DFT results

1. Y5ZrIr6 in Cmmm: r2SCAN unscreened plasma energy of the conduction electrons 4.59 eV, minimum unscreened ħω_p over polarizations 3.49 eV, lowest plasmon energy 11.17 eV, −ε1/ε2 at 633 nm 0.60, solar absorptivity of the opaque material 39 %, VLT (10 nm film) 43 %
2. MnAl(201)/InSb(110): r2SCAN+rVV10 shortest nearest-neighbor distance across the interface 2.64 Å, dipole-induced potential shift at the interface 0.0736 eV
3. Cs₂KCuF₆ double perovskite: WC net magnetic moment μ 0.20 μ_B/atom
4. Gd₃BiO₄I₄ in Amm2, orthorhombic: r2SCAN+rVV10 TCW -18 K
5. a-AlBO₃ on InGaP₂: r2SCAN with hybrid band edges (remark: a learned potential made the glass; this method failed its lab check) conduction band discontinuity (insulator relative to the semiconductor) 3.414 eV, valence band discontinuity (barrier for holes) 3.325 eV
6. Sn2Cd2SeTe3 in I4/mmm, on the lattice of Sn2Ge2SeTe3: r2SCAN DOS within ~0.2 eV of EF 0.196 states/eV per atom
7. C4H11GaN2S2 in P21/c: r2SCAN+rVV10 (remark: without LO-TO splitting) ω_max(Γ) 3333 cm⁻¹
8. YPdCuGe₂ in I4̄m2, tetragonal: r2SCAN interband contribution to ε2 at 0.5 eV 19, interband contribution to ε2 at 0.75 eV 21, interband contribution to ε2 at 1 eV 28, interband contribution to ε2 at 1.25 eV 16, interband contribution to ε2 at 1.5 eV 13, interband contribution to ε2 at 2 eV 14
9. RhAsO₄ in Cmmm, orthorhombic: r2SCAN rhodium 4d occupation number per atom 7.2, centroid of the occupied Rh 4d PDOS (EF = 0) -2.99 eV, arsenic 4s occupation number per atom 0.8, centroid of the occupied As 4s PDOS (EF = 0) -11.75 eV, arsenic 4p occupation number per atom 1.2, centroid of the occupied As 4p PDOS (EF = 0) -7.87 eV
10. Ta₃Cr₂Mn in Cmmm, orthorhombic: r2SCAN computed electronic band gap 0.00 eV
11. C₂H₁₂Br₄HgN₆ in C2/c, monoclinic: r2SCAN+rVV10 ηQ(C) 0.06
12. YUSi₂O₈ in I4̄m2, tetragonal: r2SCAN+U abs(m_spin) on U (SOC) 0.81 Bohr magnetons
13. gamma′-Co₄N, (100) facet, outermost layer Co₂N, subsurface 2 Co: r2SCAN work function Φ 4.33 eV
14. LiThAlSi₂ in I4̄m2, tetragonal: r2SCAN ρλ figure of merit along the worst transport axis 25.1 ×10⁻¹⁶ Ω m²
15. Ba₂EuO₄ in I4/mmm, tetragonal: r2SCAN barium 5d density of states at the Fermi energy per eV per barium atom 0.002, europium 5d density of states at the Fermi energy per eV per europium atom 0.019, europium 4f density of states at the Fermi energy per eV per europium atom 0.70, oxygen 2p density of states at the Fermi energy per eV per oxygen atom 0.076
16. Na2CuP2O7 in C2/c: r2SCAN per cent change in a-axis length for a unit-cell volume change of 1 per cent 0.32, percent change in lattice parameter b per 1% change in volume 0.34, axial strain εc (%) at a volume strain of 1% 0.47
17. Ba₂PdGe in R3m, rhombohedral: r2SCAN ΔEf -0.67 eV per atom
18. Ba₂Mg₂B₂TeO₁₀ in Cmce, orthorhombic: r2SCAN effective mass of electrons along the crystallographic a axis 0.61 m_0, electron effective mass along b 0.73 m_0, electron effective mass along c 0.74 m_0
19. Ca₂TiIr₄Si₃ in P4̄m2, tetragonal: r2SCAN compression modulus 160 GPa
20. Ba₄Ge₃S₉Cl₂ in P6₃, hexagonal: HSEsol ΔEf -1.55 eV per atom
21. SrCuMnS₃ in P2₁/m, monoclinic: r2SCAN ρλ figure of merit along the worst transport axis 230 ×10⁻¹⁶ Ω m²
22. Mg₂Cd₂BeTe₅ in R3m, rhombohedral: r2SCAN effective mass of electrons 0.15 m_0
23. PtZnSi in P4/nmm, tetragonal: PBEsol compression modulus 140 GPa
24. Nb₂V₄Co₃C₃ in C2/c, monoclinic: r2SCAN niobium 4d density of states at the Fermi energy per eV per niobium atom 0.74, vanadium 3d density of states at the Fermi energy per eV per vanadium atom 0.73, cobalt 3d density of states at the Fermi energy per eV per cobalt atom 0.54, carbon 2p density of states at the Fermi energy per eV per carbon atom 0.077
25. Ni2RhIr2 in P-3m1: r2SCAN ΔEf 0.06 eV per atom
26. La₂Au₃Ga₄Sn in P4̄m2, tetragonal, neutral lanthanum-site vacancy, in the lanthanum-rich limit: r2SCAN unrelaxed E_form 4.20 eV
27. CsNa₂Sb in Fm3̄m, cubic: SOGGA lowest zone-centre optic mode frequency (negative when imaginary) 64.23 cm⁻¹, birefringence (ne − no) 0.000
28. V2TiMoSi4 in Pm: PBEsol elastic-constant Debye temperature TD 536.3 K
29. ZrTiCSb in P3̄m1, trigonal: r2SCAN computed Eg^SOC 0.00 eV
30. HoCo3B2 in P6/mmm: LDA net magnetic moment μ 0.68 μ_B/atom [experiment: saturation moment per atom 1.627 μB (magnetization at 4.2 K up to 7 T)]
31. KMgAlSb₂ in C2/m, monoclinic: r2SCAN+rVV10 ΔEf -0.49 eV per atom
32. Ba3Ag3Ga8 in Immm: r2SCAN interband contribution to ε2 at 0.5 eV 40, interband contribution to ε2 at 0.75 eV 35, interband contribution to ε2 at 1 eV 27, interband contribution to ε2 at 1.25 eV 29, interband contribution to ε2 at 1.5 eV 29, interband contribution to ε2 at 2 eV 24